Calculated properties

At the r²SCAN+rVV10 level, Sc2Ge2O7 [P43212] shows a bulk modulus B0 of 169 GPa.
According to r2SCAN, Sc3PdAu2In3 [P-62m] has a stiffness matrix element C11 of 182 GPa, a stiffness matrix element C12 of 79.9 GPa, a stiffness matrix element C13 of 83.5 GPa, a stiffness matrix element C33 of 113 GPa and a stiffness matrix element C44 of 67.8 GPa.
According to optB88-vdW, HfNi3 [Pm-3m] has a formation energy of -0.54 eV/atom. Experimentally, HfNi3 (P63/mmc) has a formation enthalpy of -200 kJ/mol.
According to r2SCAN, La8CoNiRu2 [P2/m] has a plasma energy ħω_p of 2.46 eV, an rms band velocity at the Fermi level of 3.20 ×10⁵ m/s, a product of electrical resistivity ρ and carrier mean free path λ of 28.1 ×10⁻¹⁶ Ω m², a min. plasma freq. of 2.19 eV, a largest intraband plasma frequency of 2.76 eV and a product of bulk resistivity and mean free path (ρ0λ) along the optimal axis of 23.3 ×10⁻¹⁶ Ω m².